Computed values

[PBEsol+DMFT] VMn₂As [Fm3̄m]: largest paramagnetic-state d-shell local moment at long times = 0.097 μB, max. d-shell μ_inst = 1.847 μB
[r²SCAN+rVV10] C2H3CuN4S [P21/c], (101) surface, ending in H (out of NH) over H (out of NH), C (out of CHS), HS (out of CHS), N (out of NH), CuCN, N, N (out of NH) and NH, from the bulk band edges: surface electron affinity (EA) = 2.1 eV
[r²SCAN+U] Sr₂GaV₂O₉ [P2₁/m]: mass density = 4.36 g/cm3, energy relative to the most stable decomposition products = 80 meV per atom
[r²SCAN] YNbIr2Sb2 [Pmn21]: electron Fröhlich parameter αe = 0.365, binding energy of the electron polaron = 8.7 meV, polaron-renormalized electron effective mass = 0.76 m0, Fröhlich α (holes) = 0.389, hole polaron stabilization energy = 9.1 meV, hole polaron effective mass = 0.68 m0
[r²SCAN] InGaN₂ [R3m]: volume per atom = 13 Å³/atom
[r²SCAN+SOC] Cs₂HfF₆ [P3̄m1], mobile electrons: (S²σ/τ)_max at room temperature subject to abs(S) ≥ 100 μV/K = 3.1 ×10¹⁰ W/(m K² s)
[r²SCAN] Ti₅CN₄ [Immm]: K0 = 290 GPa
[r²SCAN] VFeRuSi [F4̄3m]: total magnetic moment per atom = 0.0 μB/atom
[r²SCAN+rVV10 shifted to the HSE06 gap] K3Tl4InBr8 [R-3m]: theoretical onset energy in excess of the band gap Eg = 0.05 eV, direct optical absorption onset E_onset at 10 μm⁻¹ = 3.62 eV, direct contribution to the absorption coefficient at 589 nm = 0.00 per μm, photovoltaic efficiency limit of a 0.5 μm film from direct optical transitions = 8.4 %
[r²SCAN] Sr3Lu4O9 [R3]: static εr = 16
[r²SCAN+rVV10 with HSE06 band edges] Fm-3m Rh(100) on Ia-3 Sc2O3(100), fit 2 (remark: this method failed a lab check: a barrier's change between two metals on one substrate): n-type Schottky barrier = 2.47 eV, p-type Schottky barrier = 3.21 eV
[r²SCAN+D3(BJ)-ATM] InAl₂As₃ [Cmc2₁], neutral V_As (next to 3 Al and 1 In), 36-atom cell, μi = μi(pure element) (remark: doubtful: it includes the strain energy of another functional's geometry): formation energy = 4.3 eV
[B3LYP] chalcopyrite CuInS₂: E_f = -0.7 eV per atom; vs observed: formation enthalpy = -222 kJ/mol (from 902 to 1,110 K, by Knudsen-cell mass spectrometry)
[r²SCAN] SnS [I4/m]: static εr = 16; vs observed: SnS (orthorhombic, distorted NaCl, Pnma): static permittivity = 32
[r²SCAN+rVV10] film of Re(101̄0) on ZrNi₃(0001): work of separation per unit area = 5.23 J/m^2, d_min (film–substrate) = 2.51 angstrom, Φ(Re) − Φ(ZrNi₃) = 0.14 eV
[r²SCAN] PdAu₁₅ [P6̄m2]: K0 = 154 GPa
[HSE] MgInZr8Cu2 [I4/mmm] (remark: without LO-TO splitting): maximum zone-center phonon frequency (no LO-TO splitting) = 258 cm-1
[r²SCAN] BaMgAu₂ [R3̄m]: volume per atom = 27 Å³/atom
[r²SCAN+rVV10] Na₄Pd₃Ge₄ [P4/mnc]: modulus of rigidity (G) = 19 GPa, elastic modulus = 50 GPa
[r²SCAN] Cr₅Rh₆As [Immm]: principal EFG component Vzz at the As site = 1.86 ×10²¹ V/m², EFG asymmetry parameter η at the As site = 0.92, modulus of the arsenic nuclear quadrupole coupling e²Qq/h = 14.0 MHz, max. NQR freq. (As) = 7.90 MHz
[r²SCAN] LaHfAu2Ga2 [P-6m2]: μ_La = 0.18 μB, μ_Hf = 0.13 μB
[r²SCAN with HSE06 band edges] β-Ga₂O₃, Fᵢ: (2+/3+) CTL above the VBM = 0.26 eV, (2+/3+) CTL below the CBM = 3.92 eV, (+/2+) CTL above the VBM = 0.97 eV, (+/2+) CTL below the CBM = 3.21 eV, (−/+) CTL above the VBM = 1.80 eV, (−/+) CTL below the CBM = 2.38 eV
[r²SCAN] CaAu₄Sb [F4̄3m]: closest Au–Au contact distance = 2.80 angstrom, NN Au–Sb separation = 3.29 angstrom, NN Ca–Au separation = 3.29 angstrom
[PET-OMat-S (machine-learned potential)] MnPd4 [P-1], -0.5% uniaxial strain along [010]: ΔE vs. the undeformed cell = 0.148 meV per atom, uniaxial stress (tension positive) = -0.617 GPa